First-principles data

At the r2SCAN+rVV10 level, RbInBr2 in I41/amd shows a density of 3.98 g/cm³, an energy above competing phases of 53 meV/atom and a cohesive energy of 2.93 eV/atom.
According to a Pourbaix diagram (r2SCAN+rVV10, with tabulated energies of ions and oxides), Cs2Hg3Te4 in Ibam has a largest share of its atoms other than O and H that dissolve or leave as gas at pH 1 from −0.7 to 0.7 V of 100 %, a volume of the solids with oxygen that it turns into where it is least stable at pH 1 from −0.7 to 0.7 V, over its own of 0.0 and a largest driving force to decompose in water at pH 1 from −0.7 to 0.7 V of 0.68 eV per atom.
According to r2SCAN, cubic intermetallic SrGa in Pm-3m, No. 221 (wavelength: 633, thickness: 10) has a least plasma energy over polarisations of 5.79 eV, an energy of the lowest plasmon of 5.36 eV, a width of the clear window above the lowest plasmon of 0.00 eV, a reflectance at 633 nm of 61 %, a plasmonic quality −ε1/ε2 at 633 nm of 0.52 and a lightness L* of 81.
According to r2SCAN+U, rhombohedral ScCr(BO3)2 in R-3, No. 148 (remark: the magnetic order is undecided) has a net magnetic moment of 0.30 μB per atom.
According to r2SCAN+U+rVV10, MnTcBr6 in Imm2 has a density of 4.54 g/cm³.
According to rVV10, an isolated sheet of rhombohedral GaS (gallium(II) sulfide) in R-3m, No. 166 (2 layers) has a cleavage energy of 0.32 J/m².
At the r2SCAN level, monoclinic RbCuTeO3 in P2_1/m, No. 11 shows a density of 4.62 g/cm³ and a cohesive energy of 3.75 eV/atom.
According to PBEsol+DMFT at 600 K, paramagnetic, BaCo3V2O8(OH)2 in R-3m has a largest instantaneous local moment along one axis by DMFT of 2.87 μB, a paramagnet's largest lasting local moment along one axis by DMFT of 2.8 μB and a gap of the paramagnet by DMFT of 2.5 eV.
At the r2SCAN level, NdPtSi in I41md (remark: 4f moments left out) shows a net magnetic moment of 0.00 μB per atom.
According to r2SCAN, cubic cobalt platinum carbide (Co12Pt4C) in Im-3m, No. 229 has a net magnetic moment of 1.34 μB per atom.
At the spin-polarised G0W0 from r2SCAN level, cubic FeF3 (iron(III) fluoride) in Pm-3m, No. 221 shows a margin from the conduction edge up to the lowest empty d level by G0W0 from r2SCAN of 0.00 eV.
According to PBE, cubic barium beryllium sulfide (Ba3BeS4) in I-43m, No. 217 has a volume of 26.2 Å³ per atom.
According to PBEsol, cubic strontium titanate has a mean electronic relative permittivity of 6.357, a long-wavelength refractive index (mean over directions) of 2.521 and a birefringence (extraordinary less ordinary index) of 0.000. Experiment gives it an electronic permittivity of 6.1 (refractive index squared) and a refractive index of 2.409 (cubic, at 589 nm, synthetic). Experiment gives SrTiO3 (phase not stated) a size of the birefringence of 0.0024 (single crystal, fully 18O-substituted, approximate low-temperature maximum, under 1.40 kV/cm along [110], rotating analyzer).
At the r2SCAN level, tetragonal hafnium zinc phosphide (Hf4ZnP) in I422, No. 97 shows a density of 12.14 g/cm³, an energy above competing phases of -13 meV/atom, a cohesive energy of 5.72 eV/atom and a states at Fermi level of 0.78 per eV per atom.
According to r2SCAN+rVV10, orthorhombic YSc2Se3Cl3 in Pmmn, No. 59 has a holes' distance to the next band at their edge of 0.40 eV, an electrons' least distance to the next band, among the states near their edge of 0.00 eV, a holes' least distance to the next band, among the states near their edge of 0.30 eV, a distance from the electrons' edge to the other spin's of 0.00 eV, a distance from the holes' edge to the other spin's of 0.00 eV and a mean hole mass within the layers of 0.43 mₑ.
According to a learned potential, which relaxed it where DFT didn't, monoclinic lead platinum iodide (PbPt2I6) in P2_1/c, No. 14 has a volume, as a learned potential alone relaxes it of 34.46 Å³ per atom, a formation energy, as a learned potential alone relaxes it of -0.202 eV per atom and an energy above rivals, as a learned potential alone relaxes it of 96 meV per atom.
At the PBEsol+DMFT at 600 K with a fixed double counting level, orthorhombic hafnium iron silicide (HfFeSi) in Pnma, No. 62 shows a magnetic ions' share of the states at the poorer edge of the gap by DMFT, taken as 0 if there is no gap or a wide band sets it of 0.0 %.
According to r2SCAN, trigonal intermetallic Pt3CdIn5 in P3m1, No. 156 has a formation energy of -0.56 eV per atom.
At the MS2 level, tetragonal tantalum hafnium tungsten carbide (TaHfWC3) in I4mm, No. 107 shows a density of states within about 0.2 eV of the Fermi level of 0.325 states/eV per atom.
According to rev-vdW-DF2, an isolated sheet of orpiment (arsenic trisulfide) in P2_1/c, No. 14 (1 layer) has a cleavage energy of 0.35 J/m².
According to r2SCAN, orthorhombic rubidium yttrium phosphide (Rb3YP2) in Ibam, No. 72 has a formation energy of -0.80 eV per atom.
According to r2SCAN+rVV10, Li2MgTeBr2 in Cmc21 has a net magnetic moment of 0.00 μB per atom.
At the PBE level, hexagonal intermetallic YMgAu in P-62m, No. 189 shows a calculated band gap of 0.00 eV.
According to VASP (PBE, rigid bands), a 0.35% tensile-strained H/Ge1Si1Ge3/H film with a sheet electron concentration of 15×10¹² cm⁻² has a Stark shift of the gap of -116 meV.